- murdochite-type MnMg6O8, uniaxially strained by -0.5% along [001]: BEEF-vdW largest local magnetic moment (spin contribution) 2.814 Bohr magnetons, energy relative to the unstrained structure 0.201 meV/atom, uniaxial stress σ (positive in tension) -1.055 GPa
- FeMnCsO6 (P-31c): DFT-r2SCAN (remark: not the ground state) largest local magnetic moment (spin contribution) 2.424 Bohr magnetons, total energy with respect to the P-31m-ordered phase 0.210 meV/atom
- CuCdO2 (I-42d): DFT-HSE06 largest local magnetic moment (spin contribution) 0.628 Bohr magnetons
- CrYF6 (R-3), (0001) biaxial strain, ε = -3%: HLE17 largest local magnetic moment (spin contribution) 2.936 Bohr magnetons
- MnK2F5 (P4/mmm): DFT-PBEsol (remark: not the ground state) largest local magnetic moment (spin contribution) 3.644 Bohr magnetons
- Cr2MnSe4 (P-1), (001) biaxial strain, ε = -1%: HISS (remark: doubtful) largest local magnetic moment (spin contribution) 4.605 Bohr magnetons, energy relative to the unstrained structure 1.927 meV/atom, average of the two in-plane principal stresses (tension taken as positive) -1.476 GPa
- MnK2Cl5Br (I4mm): optB88-vdW largest local magnetic moment (spin contribution) 2.861 Bohr magnetons
- Gd2S2Te (P-3m1): PBEsol+U+SOC largest local magnetic moment (spin contribution) 6.833 Bohr magnetons, magnitude of the largest atomic orbital magnetic moment 0.007 Bohr magnetons
- double perovskite CoSr2TeO6: r2SCAN+rVV10 largest local magnetic moment (spin contribution) 2.634 Bohr magnetons; vs experimental value: ordered moment = 2.25 μB (for Co, 4 K, neutron powder diffraction)
- NiSeO3 (Pnma), (100) surface, 11.7 Å film: r2SCAN+rVV10 (remark: not the ground state) largest local magnetic moment (spin contribution) 1.713 Bohr magnetons
- PuSrO4 (R-3m): PBEsol+SOC largest local magnetic moment (spin contribution) 2.171 Bohr magnetons, magnitude of the largest atomic orbital magnetic moment 2.373 Bohr magnetons
- ZrCuF6(001) surface (C2/m), 12.4 Å thick layer: DFT-r2SCAN largest local magnetic moment (spin contribution) 0.832 Bohr magnetons
- EuSrTi2O6 (I-42m), at 2 GPa: HSE12s largest local magnetic moment (spin contribution) 6.714 Bohr magnetons
- V2Rb2Br5Cl (Amm2): BLYP+U (remark: not the ground state) largest local magnetic moment (spin contribution) 2.709 Bohr magnetons
- TiNaCs2F6(110) surface (Fm-3m), 6.2 Å thick layer: HISS largest local magnetic moment (spin contribution) 0.770 Bohr magnetons
- Sr2LaNbN4 (Pmn21), neutral Nb vacancy, 32-atom cell: LAK (remark: doubtful: differences from other cells or methods may come from unequal k-meshes, smearings or other settings) largest local magnetic moment (spin contribution) 1.110 Bohr magnetons
- BaCo2F6 (P-31m): TASK largest local magnetic moment (spin contribution) 2.803 Bohr magnetons
- FeK2GeTe4 (I-42m), uniaxially strained by -1% along [001]: r2SCAN+rVV10 largest local magnetic moment (spin contribution) 3.490 Bohr magnetons, energy relative to the unstrained structure 0.586 meV/atom, uniaxial stress σ (positive in tension) -0.589 GPa
- NiCu2O3(010) surface (Pmmn), 9.3 Å thick layer: DFT-PBEsol (remark: not the ground state; doubtful) largest local magnetic moment (spin contribution) 0.743 Bohr magnetons
- FeSc2KO6 (R-3): TPSSh largest local magnetic moment (spin contribution) 2.483 Bohr magnetons
- MnCuRbTe2 (I-4m2): mBJ largest local magnetic moment (spin contribution) 4.158 Bohr magnetons
- MoCs2I3Br3 (P-3m1), (0001) biaxial strain, ε = +2%: DFT-HSE06 largest local magnetic moment (spin contribution) 1.807 Bohr magnetons
- Fe2As2O7 (C2/m), in the Fe2P2O7 lattice: HSEsol largest local magnetic moment (spin contribution) 3.654 Bohr magnetons
- PuNaKCl6 (Cm), (001) biaxial strain, ε = +2%: DFT-r2SCAN largest local magnetic moment (spin contribution) 4.330 Bohr magnetons
- Cs2UBr6 (Fm-3m), neutral Cs vacancy, 36-atom cell: PBEsol+U (remark: doubtful: the cells may be in different spin or electronic states, so their differences needn't come from the stated change) largest local magnetic moment (spin contribution) 1.880 Bohr magnetons
- monoclinic NiMnLa2O6: DFT-r2SCAN largest local magnetic moment (spin contribution) 2.768 Bohr magnetons; vs experimental value: NiMnLa2O6 (double perovskite): ordered moment = 3 μB (ceramic, for Mn, neutron diffraction)
- CuCoO4 (I4_1md), P = 16 GPa: HSE03 largest local magnetic moment (spin contribution) 0.878 Bohr magnetons
- V3SrO7 (Pmmn): MGGAC largest local magnetic moment (spin contribution) 1.039 Bohr magnetons
- FeAg3C6N6 (P-31m): DFT-HSE06 largest local magnetic moment (spin contribution) 0.980 Bohr magnetons
- AgEuTeF (P4/nmm): BEEF-vdW largest local magnetic moment (spin contribution) 6.683 Bohr magnetons
- RbMnI3 (P-1): DFT (LDA) largest local magnetic moment (spin contribution) 4.459 Bohr magnetons
- Mg3CuO4 (Cmmm): HISS largest local magnetic moment (spin contribution) 0.799 Bohr magnetons